At the DFT-r2SCAN level, tetragonal Ru₅Y₂GeSi₂ (P4/mbm) shows a ΔEf of -0.67 eV/atom. At the DFT-r2SCAN level, tetragonal Ni₄LiO₅ (I4/m) shows a ΔEf of -1.30 eV/atom. According to DFT-r2SCAN, tetragonal Os₃CoY₂Si₄ (P4mm) has a ΔEf of -0.65 eV/atom. At the r²SCAN+rVV10 level, Sr2SnBi2 (P4/mbm) shows a ΔEf of -0.73 eV/atom. At the DFT-r2SCAN level, monoclinic Ta₂SmLaO₈ (P2₁) shows a ΔEf of -3.52 eV/atom. According to DFT-r2SCAN, tetragonal ZrY₄P₅ (I4/mmm) has a ΔEf of -1.78 eV/atom. At the DFT-r2SCAN level, monoclinic Zn₄Au₂Ag (P2₁/m) shows a ΔEf of -0.10 eV/atom. At the PET-OMat-S (machine-learned potential) level, hexagonal Al₆LuY (P6̄m2) shows a ΔEf of -0.40 eV/atom. When CuInS2 (I-42d) is measured, the formation enthalpy is -221.7 kJ/mol, or -0.5744 eV/atom. At the BEEF-vdW level, chalcopyrite copper indium sulfide shows a ΔEf of -0.54 eV/atom. At the DFT-r2SCAN level, tetragonal Ga₂RhSc₃ (P4/mmm) shows a ΔEf of -0.79 eV/atom. According to DFT (LDA), orthorhombic Hg₃S₂Se (Imm2) has a ΔEf of -0.25 eV/atom. According to DFT-r2SCAN, cubic ZnMgCaBa (F4̄3m) has a ΔEf of -0.06 eV/atom. According to DFT-r2SCAN, monoclinic Mn₃WSc₂ (C2/m) has a ΔEf of 0.01 eV/atom. At the r²SCAN+rVV10 level, monoclinic PdPbCsCl₆ (C2) shows a ΔEf of -1.25 eV/atom. At the r²SCAN+rVV10 level, C21H19P (P1) shows a ΔEf of 0.01 eV/atom. According to DFT-r2SCAN, beta-ThNa₂F₆ has a ΔEf of -3.85 eV/atom. At the rMS-RPBEl level, SrAu3Ga2 (P6/mmm) shows a ΔEf of -0.53 eV/atom. At the r²SCAN+rVV10 level, monoclinic In₂Tl₃LiI₆ (C2/m) shows a ΔEf of -0.72 eV/atom. At the DFT-r2SCAN level, orthorhombic Ru₂ThB₂ (Fddd) shows a ΔEf of -0.64 eV/atom. According to SevenNet-0+D3(BJ) (machine-learned potential), monoclinic BiCdO₂Cl (P2₁/m) has a ΔEf of -1.31 eV/atom. According to DFT-r2SCAN, triclinic MoCaON₂ (P1) has a ΔEf of -1.46 eV/atom. According to SCAN, rhombohedral ScLaPS (R3m) (remark: doubtful: it includes the strain energy of another functional's geometry) has a ΔEf of -2.04 eV/atom. According to RPA@r²SCAN, cubic Li₂AgSc (Fm3̄m) (remark: doubtful: it includes the strain energy of another functional's geometry) has a ΔEf of 0.08 eV/atom. At the DFT-HSE06 level, Ti2TaSi6 (C222) (remark: doubtful: it includes the strain energy of another functional's geometry) shows a ΔEf of -0.58 eV/atom.